Computed values

| formula | space group | case | functional | remark | result | expt. |
|---|---|---|---|---|---|---|
| Ba$_3$Lu$_4$O$_9$ | R32 | substitutional Zr impurity at the Lu site (ZrLu), Wyckoff 6c, x = 0, y = 0, z = 0.28 | r2SCAN with HSE06 band edges | The perfect crystal gains by a distortion that a defect or a carrier set off in another calculation, so it is probably unstable at 0 K, and these numbers are for the undistorted form | emission width at 300 K (hole capture at charge 0) 0.47 eV | - |
| Hf$_3$GeP$_2$ | Immm | - | DFT (r2SCAN) | - | colour CIELAB (L*) 71; colour CIELAB (a*) -1; colour CIELAB (b*) -4; colour CIELAB (C*) 4 | - |
| Ga$_2$SeTe$_2$ | Imm2 | under biaxial strain of +1% in the (001) plane | DFT (PBEsol) | doubtful | mean electronic relative permittivity 10.36; long-wavelength refractive index (mean over directions) 3.219 | - |
| TiSiAs | P4/nmm | - | DFT (r2SCAN) | - | electrons per atom (filled shells, Ti 3d) 3.0; band centre from the Fermi level (filled shells, Ti 3d) -1.83 eV; electrons per atom (filled shells, Si 3p) 2.9; electrons per atom (filled shells, As 4s) 1.7; band centre from the Fermi level (filled shells, As 4s) -10.75 eV; electrons per atom (filled shells, As 4p) 3.5 | - |
| La$_8$ReZn$_7$C$_8$ | Cm | - | DFT (r2SCAN) | - | computed band gap 0.00 eV | - |
| Ti$_4$TaPd$_3$ | P4/mmm | - | hybrid DFT (HSE06) | - | formation energy -0.44 eV/atom | - |
| Sr$_3$CaCo$_4$N$_4$ | Pmmm | - | DFT (r2SCAN) | - | density 4.90 g/cm³; energy above competing phases 17 meV/atom; cohesive energy 4.40 eV/atom | - |
| NbVWMo2 | P21/m | - | DFT (r2SCAN) | - | interband ε2 (0.5 eV) 65; interband ε2 (0.75 eV) 45; interband ε2 (1 eV) 39; interband ε2 (1.25 eV) 37; interband ε2 (1.5 eV) 31; interband ε2 (2 eV) 27 | - |
| CaAu$_2$O$_4$ | I4$_1$/a | - | DFT (r2SCAN) | without LO-TO splitting | highest zone-center phonon frequency 625 cm-1 | - |
| CoGa4 | I4/mmm | - | DFT (r2SCAN) | - | formation energy -0.08 eV/atom | - |
| Mg$_2$CoPt$_9$ | P4/mmm | - | DFT (r2SCAN) | - | formation energy -0.46 eV/atom | - |
| Cu$_2$ScO$_4$ (110) | I4$_1$/a | terminated by O over 2 Cu, from the bulk band edges | DFT (r2SCAN) | - | surface ionization energy 5.94 eV | - |
| Bi2Sb2SSeTe4 | Cm | uniaxial strain ε = +2% along [001] | rVV10 | - | lowest optical phonon at the zone centre (negative if imaginary) 34.71 cm⁻¹ | - |
| YRhSn (10$\bar{1}$0) | P$\bar{6}$2m | terminated by Y over Rh | DFT (r2SCAN) | - | outer atoms move out from slab middle (Y) -0.21 Å | - |
| β-RbMnCl$_3$·2H$_2$O (011) | - | terminated by Rb over Cl | r2SCAN+U | - | outer atoms move out from slab middle (Rb) -0.29 Å | - |
| BaPdO2 | P4/mmm | - | DFT (r2SCAN) | - | reflectance (450 nm) 20 %; reflectance (550 nm) 15 %; reflectance (633 nm) 12 %; reflectance (650 nm) 14 % | - |
| Ba$_2$Zn$_2$Se$_3$S | P1 | - | DFT (r2SCAN) | - | volume 34.6 Å³/atom | - |
| BaGeSi$_3$O$_9$ | P$\bar{6}$c2 | substitutional F impurity at the O site (FO), position 12l, fractional coordinates 0.1, 0.43, 0.11, optimal growth conditions for incorporating the defect | r2SCAN with HSE06 band edges | - | formation energy with Fermi level in mid gap 0.99 eV | - |
| Nb4Mo3Rh | Pmmm | - | DFT (r2SCAN) | - | electrons per atom (filled shells, Nb 4d) 4.1; band centre from the Fermi level (filled shells, Nb 4d) -2.48 eV; electrons per atom (filled shells, Mo 4d) 5.3; band centre from the Fermi level (filled shells, Mo 4d) -2.18 eV; electrons per atom (filled shells, Rh 4d) 8.2; band centre from the Fermi level (filled shells, Rh 4d) -3.43 eV | - |
| V$_2$RuGe | P2$_1$/m | - | DFT (r2SCAN) | - | formation energy -0.37 eV/atom | - |
| AgZn contact on 4H-SiC (0001) | - | - | r2SCAN with HSE06 band edges | this method failed its lab check | electron barrier 1.51 eV; hole barrier 1.62 eV | - |
| Sc$_3$Ru$_3$AsP$_2$ | P$\bar{6}$2m | - | DFT (r2SCAN) | - | formation energy -1.18 eV/atom | - |
| Ni$_3$Ge$_2$ | R$\bar{3}$m | - | DFT (r2SCAN) | - | interband ε2 (3 eV) 9.8; interband ε2 (5 eV) 9.9 | - |
| α-Mn$_2$O$_3$ | Pbca | - | r2SCAN0 | - | spin moment of Mn 3.40 μB | ordered moment = 3.3 μB (for Mn, 2 K, neutron powder diffraction) |
| TiO2-OI | Pbca | - | r2SCAN+U | - | density 4.76 g/cm³; energy above competing phases 88 meV/atom | density = 4170 kg/m³ (brookite) |
| Ba$_2$GdCu$_5$S$_6$ | C2/m | - | DFT (r2SCAN) | - | net magnetic moment 0.00 μB/atom | - |
| CsNaHgCl4 | P21/m | - | r2SCAN+rVV10 | - | volume 30.4 Å³/atom | - |
| Sr$_2$Ga$_2$SiO$_7$ | P2$_1$ | - | DFT (r2SCAN) | - | highest polar longitudinal frequency 1033 cm-1 | - |
| CaCr(PO$_4$)$_2$ | C2/m | - | hybrid DFT (HSE06) | - | sizes of the largest moments within atomic spheres (Cr) 1.73 μB | - |
| CuAsBr | R-3m | - | r2SCAN+rVV10 | - | computed layer band gap 0.12 eV | - |
| Sc$_3$SbTe$_3$ | I4$_1$32 | evaluated at temperature T = 600 K | r2SCAN+rVV10 | - | frequency below which heat is carried (50%) 33 cm-1; frequency below which heat is carried (90%) 117 cm-1 | - |
| Y$_4$SiSe$_2$S | P2/m | - | DFT (r2SCAN) | - | plasma energy 4.1 eV; root mean square Fermi speed 0.69 ×10⁶ m/s; coupling weighted logarithmic mean phonon energy 18 meV; coupling weighted root mean square phonon energy 21 meV; lambda times mean square phonon energy 130 meV²; phonon energy below which half of lambda lies 17 meV | - |